Simulation summary

1. CaCdSe₂ [Pmn2₁, #31]: DFT-r2SCAN density 4.65 g/cm³, energy above competing phases 39 meV/atom, cohesive energy 3.56 eV/atom
2. YAG (Al₅O₁₂Y₃) [Ia-3d, #230]: MS2 isotropic shear modulus 111 GPa, isotropic Young's modulus 277 GPa, isotropic Poisson's ratio 0.251, elastic constant C11 331 GPa, elastic constant C12 113 GPa, elastic constant C13 113 GPa; vs measured: shear modulus = 114 GPa (garnet), Young's modulus = 283.6 GPa (ceramic), Poisson's ratio = 0.25 (single crystal, 295 K, from measured single-crystal elastic constants), C11 = 334 GPa (garnet, single crystal, 300 K), C12 = 106.4 GPa (cubic, single crystal, 298 K)
3. Ag₃AlGaSr [P6₃/mmc, #194]: DFT-r2SCAN highest zone-centre vibration of the computed cell 267.9 cm⁻¹, energy of mixing from SrAg3Ga2 and SrAg3Al2 in the P6/mmm structure 4.908 meV/atom
4. double perovskite Ba₂CaIrO₆: r²SCAN shifted to the HSE06 gap direct absorption at 589 nm 0.62 per μm, efficiency of an ideal solar cell 0.5 μm thick by direct absorption 15.8 %
5. Si₆V₅W₅ [Amm2, #38]: DFT-r2SCAN plasma frequency 1.86 eV, rms Fermi velocity 1.61 ×10⁵ m/s, resistivity times mean free path 26.5 ×10⁻¹⁶ Ω m², lowest plasma frequency 1.65 eV, highest plasma frequency 2.11 eV, resistivity times mean free path along best axis 22.2 ×10⁻¹⁶ Ω m²
6. tetragonal AgInSe₂(110)/cubic CdS(110): r²SCAN+rVV10 with dielectric-dependent hybrid r²SCAN band edges (remark: not checked against measurements) valence offset (film less substrate) 1.16 eV, conduction offset (film less substrate) -0.40 eV
7. YAuZnIn [F-43m]: DFT-r2SCAN absorption of a small sphere in water (400 to 700 nm) 17 μm²/μm³, absorption of a small sphere in water (700 to 1350 nm) 3.5 μm²/μm³
8. NbRh3 [Pm-3m], +3% biaxial strain in the (110) plane, other dimensions held: DFT-HSE06 lowest optical phonon at the zone centre (negative if imaginary) 98.65 cm⁻¹
9. Au₆BiCd [Pmm2, #25]: PBEsol+D3(BJ) (remark: doubtful: it includes the strain energy of another functional's geometry) formation energy -0.07 eV per atom
10. O₆PdSrTe [P312, #149]: DFT-r2SCAN theoretical band gap 2.11 eV
11. ordered Zr₀.₅Ti₀.₅PtSi [P-4m2, #115]: DFT-HSE06 lattice constant a 4.222 Å, lattice constant c 5.975 Å, density 9.130 g/cm³, mean distance to the nearest neighbour 2.572 Å, mean distance from Pt to its 8 nearest neighbours 2.587 Å
12. c-Si, Pt_{Si}–V_{Si} pair: DFT-HSE06 (remark: shallow levels aren't counted) only stable charge -2 e
13. ordered Sn₀.₂₅Ge₀.₇₅(101) surface [P-4m2, #115]: DFT-r2SCAN surface energy 0.93 J/m²
14. Fe₂S₃Zn [Cmc2₁, #36]: Meep, on r²SCAN with the gap of HSE06 wire-grid extinction ratio at 193 nm 31.2 dB, wire-grid transmittance at 193 nm 31 %
15. LaO₄Y [Cm, #8]: DFT-r2SCAN (remark: signs depend on the cell's orientation) Pockels coefficient (r33) 0.66 pm/V, Pockels coefficient (r23) -0.42 pm/V, Pockels coefficient (r51) 0.42 pm/V, Pockels coefficient (r11) -0.41 pm/V
16. Cm₃Re₂O₁₀ [C2/m, #12]: DFT-r2SCAN volume 12.7 Å³ per atom